Computed values

Y(NH2)3 in R3c by DFT-r2SCAN => theoretical minimum direct band gap 3.04 eV
rock-salt barium monotelluride in #225, -1.5% uniaxial deformation along [110] by DFT-PBEsol => Poisson's ratio (Hill) 0.269, longitudinal wave velocity of the polycrystalline aggregate 3.288 km s⁻¹, transverse sound velocity v<sub>t</sub> of the polycrystalline aggregate 1.848 km s⁻¹, Debye characteristic temperature from elastic data 176.5 K
NaKO in #189 by DFT-PBE => density ρ 2.56 g/cm^3, cohesive energy (E<sub>coh</sub>) 2.73 eV atom⁻¹
InRbTe<sub>2</sub> in #140 by PET-OMAD-S (machine-learned potential) => softest optical mode frequency at q = 0 (negative if unstable) 33.64 1/cm
AuCu3-type Pt<sub>3</sub>Y by DFT-r2SCAN => softest optical mode frequency at q = 0 (negative if unstable) 118.3 1/cm
Cd<sub>2</sub>BaP<sub>2</sub> in #164 by DD-r²SCANH with spin-orbit coupling => theoretical band gap 1.61 eV [measured: band gap 1.51 eV (extrapolated with Varshni's formula, for 0 K, by photoluminescence)]
Cu<sub>4</sub>Cs<sub>4</sub>Se<sub>5</sub> in #12, treated as non-magnetic by DFT-r2SCAN => density ρ 4.98 g/cm^3, cohesive energy (E<sub>coh</sub>) 3.14 eV atom⁻¹, D(E<sub>F</sub>) 0.515 per eV per atom
S/Cd co-doped CuI (S: 10^15.1 cm⁻³, Cd: 10^15 cm⁻³, growth temperature: 350 °C, anion share: 0.75) by HSE (33% exact exchange) with PBEsol spin-orbit shift => acceptor depth 0.294 eV
LiCaFeN2 in C2/m by DFT-r2SCAN => largest site-resolved magnetic moment 1.79 μB, μ<sub>0M</sub> 0.00 T, magnetic energy difference ΔE = E<sub>other</sub> − E<sub>FM</sub> (lowest-energy other order) -365 meV per magnetic atom
AgCaSb in #62 by DFT-HSE06 => theoretical minimum direct band gap 0.84 eV
HgPb<sub>2</sub>Br<sub>6</sub> in #2 by an optimally tuned hybrid (PBE-based, with a spin-orbit correction) => theoretical lowest direct band gap minus fundamental band gap from the optimally tuned hybrid 0.11 eV
rhombohedral Sb2Te3 in R-3m, temperature: 600, doping: 21 by DFT-r2SCAN => conductivity mass for n-type doping of 10²¹ cm⁻³ at 600 K 0.28 mₑ, N<sub>v</sub>*K* (n-type, n = 10²¹ cm⁻³, T = 600 K) 12.4, maximum n-type power factor along the best axis at 600 K (τ = 10 fs) 77.3 μW/(cm K²), inertial (conductivity) effective mass at 10²¹ holes/cm³ and 600 K 0.28 mₑ, complexity factor N<sub>v</sub>*K* for p-type doping of 10²¹ carriers/cm³ at 600 K 6.9, maximum p-type power factor along the best axis at 600 K (τ = 10 fs) 59.0 μW/(cm K²)
TaTiC<sub>2</sub> in #166 by DFT-r2SCAN => formation energy from the elements -0.95 eV atom⁻¹
L10 PdAu in P4/mmm by DFT-PBE (remark: doubtful: it includes the strain energy of another functional's geometry) => ΔH<sub>mix</sub> from the Fm-3m end members Pd and Au -78.72 meV atom⁻¹
AlAu<sub>4</sub>Hf<sub>5</sub> in #85 by DFT-PBE => density ρ 14.48 g/cm^3, ΔE vs. competing phases 48 meV atom⁻¹, cohesive energy (E<sub>coh</sub>) 5.24 eV atom⁻¹, D(E<sub>F</sub>) 0.33 per eV per atom
AlAg in P4/nmm, on the lattice of TiAg by DFT-PBE => density of states within about 0.2 eV of the Fermi energy 0.399 states/eV per atom, Fermi-surface average of v<sub>F</sub> 9.049 10⁵ m/s
tetragonal LaVO4 in I41/amd by PET-OMAD-S (machine-learned potential) => volume 15.5 Å³ per atom [measured: LaVO4 (P21/c): volume 13.91 Å³/atom (diffraction)]
Na2PbCl6 in P21/c by r²SCAN+rVV10 => formation energy from the elements -1.47 eV atom⁻¹
Rb3Nb(O2)4 in I-42m by DFT-r2SCAN => density ρ 3.95 g/cm^3, ΔE vs. competing phases 79 meV atom⁻¹, cohesive energy (E<sub>coh</sub>) 4.14 eV atom⁻¹
β-elemental tin in #141, (001)-plane biaxial strain: +2.4% by DFT-PBEsol => volume 27.6 Å³ per atom [measured: unstrained Sn (I41/amd): volume 27.05 Å³/atom (diffraction)]
SnHfS<sub>4</sub> in #82 by DFT-PBEsol => Debye characteristic temperature from elastic data 138.1 K
CaCuSb in P63/mmc by DFT-r2SCAN => magnetic moment per atom 0.00 μ_B/atom
PdIn3 in Cmcm by DFT-r2SCAN => density ρ 8.63 g/cm^3, ΔE vs. competing phases 47 meV atom⁻¹, cohesive energy (E<sub>coh</sub>) 3.16 eV atom⁻¹, D(E<sub>F</sub>) 0.29 per eV per atom
KGeTe in #63 by DFT-r2SCAN => magnetic moment per atom 0.00 μ_B/atom